Computed values

Cs2UO14N4 [P21/c] by HSE06 → theoretical band gap 4.04 eV
GaPd4Sc2Ca [R-3m] by r²SCAN → theoretical band gap 0.00 eV
FeIr4Zn2Sn [P4/mmm] by HSE06 → theoretical band gap 0.00 eV
CaLaO4 [Cm] by HSE06 → theoretical band gap 1.68 eV
Ti2PtAuIn2 [P-6m2] by LDA → theoretical band gap 0.00 eV
In2AgNi [Imm2], (010) surface plane, 10.8 Å film by HSE06 → theoretical band gap 0.00 eV
ordered Ba0.75Ca0.25O [Amm2] by HSE06 → theoretical band gap 3.75 eV
Cs2Zn4V4O15 [C2/c] by HSE06 → theoretical band gap 4.90 eV
Eu4Mg3H14 [P-62m] by HSE06 → theoretical band gap 2.20 eV
NiScC2, (100)-oriented film, about 8 Å thick, with Co for the outermost Ni by HSE06 → theoretical band gap 0.00 eV
Pb2RbF7 [Cmmm] by HSE06 → theoretical band gap 0.00 eV
SnScTe [P4/nmm], -1% biaxial strain in the (001) plane by HSE06 → theoretical band gap 0.00 eV
AlFe2B2 MAB phase by TPSS → theoretical band gap 0.00 eV; vs experimental value: band gap 0 eV (metallic, no gap)
ZnCdLa2P2O2 [P-4m2] by HSE06 → theoretical band gap 1.84 eV
Ga2Te3 [C2/m] by HSE06+D3(BJ) → theoretical band gap 0.73 eV; vs experimental value: Ga2Te3 (defect zincblende, F-43m): band gap 1.35 eV
C18H14O2Se2 [P-1], +1.5% biaxial strain in the (001) plane by HSE06+D3 → theoretical band gap 1.43 eV